{"compound": "Na2Co2TeO6", "space_group": "C2/m", "method": "r2SCAN+U shifted to the HSE06 gap", "refractive index n (λ → ∞)": 1.83, "electronic part of the relative permittivity (εel)": 3.35, "refractive index at a wavelength of 589 nm": 1.87, "Δn (long-wavelength limit)": 0.130, "Δn(589 nm)": 0.144, "Abbe value": 32}
{"compound": "NpBr3", "space_group": "P63/m", "method": "r²SCAN", "maximum local spin moment [μ_B]": 3.842}
{"compound": "Gd4Te7", "space_group": "P-4m2", "method": "r2SCAN+rVV10", "remark": "the magnetic order is undecided", "largest local moment [μ_B]": 7.06, "saturation magnetisation μ_0M_s [T]": 0.00, "absolute spin polarisation at the Fermi level [%]": 0.00, "FM stabilisation energy against the most favourable competing order [meV per magnetic atom]": -1}
{"compound": "nickel trialuminide", "space_group": "Pnma, no. 62", "method": "r²SCAN", "hyperbolic window width [eV]": 0.00, "interband ε2 averaged over 800–2500 nm": 41}
{"compound": "Fm-3m Au(111)/Fm-3m SrCl2(111)", "method": "r2SCAN+rVV10", "d_min (film–substrate) [Å]": 2.92, "interfacial dipole [eV]": 0.555}
{"compound": "NbOCl3", "space_group": "P-421m", "system": "electrons", "method": "HSE06 + SOC", "remark": "The electrons are so heavy that they may hop rather than move in bands, which the calculation assumes", "highest power factor normalised by the relaxation time at 300 K [×10¹⁰ W/(m K² s)]": 5.6, "highest power factor normalised by the relaxation time at 600 K [×10¹⁰ W/(m K² s)]": 12, "highest power factor normalised by the relaxation time at 900 K [×10¹⁰ W/(m K² s)]": 16}
{"compound": "L12 Pd3Au", "space_group": "Pm-3m", "method": "r²SCAN", "lightness in the CIE L*a*b* color space": 84, "a* coordinate in CIELAB color space": 1, "CIELAB b* (+ yellow, − blue)": 3, "C* (CIELAB color)": 3}
{"compound": "Mg3TiNi2", "space_group": "Fd-3m, no. 227", "method": "r²SCAN", "magnetization M [μB/atom]": 0.0}
{"compound": "CoMn2O6", "space_group": "C2/m, no. 12", "method": "r2SCAN+U+rVV10", "elastic stiffness constant C11 [GPa]": 110, "elastic stiffness constant C12 [GPa]": 51.6, "elastic stiffness constant C13 [GPa]": 99.7, "elastic stiffness constant C22 [GPa]": 366, "elastic stiffness constant C23 [GPa]": 47.7, "elastic stiffness constant C33 [GPa]": 141}
{"compound": "Sr2Bi2O7", "space_group": "Imma, no. 74", "method": "r²SCAN", "electronic part of the relative permittivity (εel)": 4.89, "ionic dielectric constant": 13.7, "refractive index": 2.21, "linear birefringence": 0.076, "normal-incidence reflectance below the band gap": 0.142, "αel [Å³ per formula unit]": 22.5}
{"compound": "YAgTe2", "space_group": "P-421m", "system": "interstitial Te", "method": "HSE06", "acceptor level (0/-) above Ev [eV]": 1.30, "acceptor level (0/-) below Ec [eV]": 0.14, "double acceptor level (-/2-) above Ev [eV]": 1.33, "double acceptor level (-/2-) below Ec [eV]": 0.12}
{"compound": "C10H26IKN2O6", "space_group": "P-1, no. 2", "system": "hole carriers", "method": "HSE06 + SOC", "remark": "The holes are so heavy that they may hop rather than move in bands, which the calculation assumes", "thermoelectric power at 600 K and a carrier density of 1e+18 cm⁻³ [μV/K]": 770, "thermoelectric power at 600 K and a carrier density of 1e+19 cm⁻³ [μV/K]": 572, "thermoelectric power at 600 K and a carrier density of 1e+20 cm⁻³ [μV/K]": 373, "thermoelectric power at 600 K and a carrier density of 1e+21 cm⁻³ [μV/K]": 171}
{"compound": "ZrCo2P2", "space_group": "I4/mmm", "method": "HSE06", "remark": "without LO-TO splitting", "maximum zone-center phonon frequency (no LO-TO splitting) [cm^-1]": 489}
{"compound": "BaSiO3", "space_group": "R-3m", "system": "+1.5% biaxial strain in the (0001) plane", "method": "PBEsol", "calculated energy gap [eV]": 3.2}
{"compound": "Li2CeAcSe4", "space_group": "P2/m, no. 10", "method": "r2SCAN+rVV10 shifted to the HSE06 gap", "calculated energy difference ΔE (absorption onset minus band gap) [eV]": 0.29, "optical absorption edge at 10 μm⁻¹ (direct transitions only) [eV]": 4.46, "α at 589 nm (direct transitions only) [per μm]": 0.00, "ideal solar conversion efficiency of a 0.5 micron thick PV cell without phonon-assisted absorption [%]": 5.3}
{"compound": "Al4NAsSb2", "space_group": "R3m", "method": "PET-OMAD-S (machine-learned potential)", "lowest Γ-point phonon frequency excluding acoustic modes (imaginary reported as negative) [cm^-1]": 21.95}
{"compound": "ZrRh", "space_group": "Pnma", "method": "r²SCAN", "density [g cm⁻³]": 8.91, "ΔE vs. competing phases [meV atom⁻¹]": -81, "cohesive energy Ec [eV per atom]": 6.44, "DOS at the Fermi level [per eV per atom]": 0.41}
{"compound": "LaAgOS", "space_group": "P4/nmm", "method": "r2SCAN shifted to the HSE06 gap", "calculated energy difference ΔE (absorption onset minus band gap) [eV]": 0.05, "optical absorption edge at 10 μm⁻¹ (direct transitions only) [eV]": 3.77, "α at 589 nm (direct transitions only) [per μm]": 0.00, "ideal solar conversion efficiency of a 0.5 micron thick PV cell without phonon-assisted absorption [%]": 13.2}
{"compound": "interface between Bi(0001) and MgSiN2(010)", "method": "r2SCAN+rVV10 with HSE06 band edges", "electron injection barrier [eV]": 3.26}
{"compound": "Mo2Co", "space_group": "I4/mcm, no. 140", "method": "r²SCAN", "average volume per atom [Å^3/atom]": 14}
{"compound": "HfW8", "space_group": "I4/mmm, no. 139", "system": "dilute Cu impurity", "method": "r²SCAN", "dilute heat of solution of Cu [eV]": 1.72, "solution energy of Cu referenced to its chemical potential at saturation [eV]": 1.79, "lattice volume change per dissolved copper atom [Å^3]": -2.2, "enthalpy of solution at saturation relative to that from the pure element [eV]": 0.07}
{"compound": "Bi4(Te2O10)(IO3)2Cl2", "space_group": "Cc, no. 9", "method": "r²SCAN", "average volume per atom [Å^3/atom]": 17, "expt.": "volume = 16.33 Å³/atom (293 K, diffraction)"}
{"compound": "amorphous Ge12S25.4Sb11Se51.6", "method": "a learned potential", "density [g cm⁻³]": 3.882, "total atom concentration [atoms/nm³]": 32.933}
{"compound": "MgSb2", "space_group": "Immm, no. 71", "method": "G₀W₀@r2SCAN", "G0W0 electron lifetime at 2 eV [fs]": 9.9, "single-shot GW inelastic MFP of excited electrons at 2 eV [nm]": 8.5, "single-shot GW inelastic MFP of excited electrons at 5 eV [nm]": 2.5, "G0W0 hole lifetime at 2 eV [fs]": 7.2, "inelastic scattering length of holes at 2 eV in the G0W0 approximation [nm]": 5.3}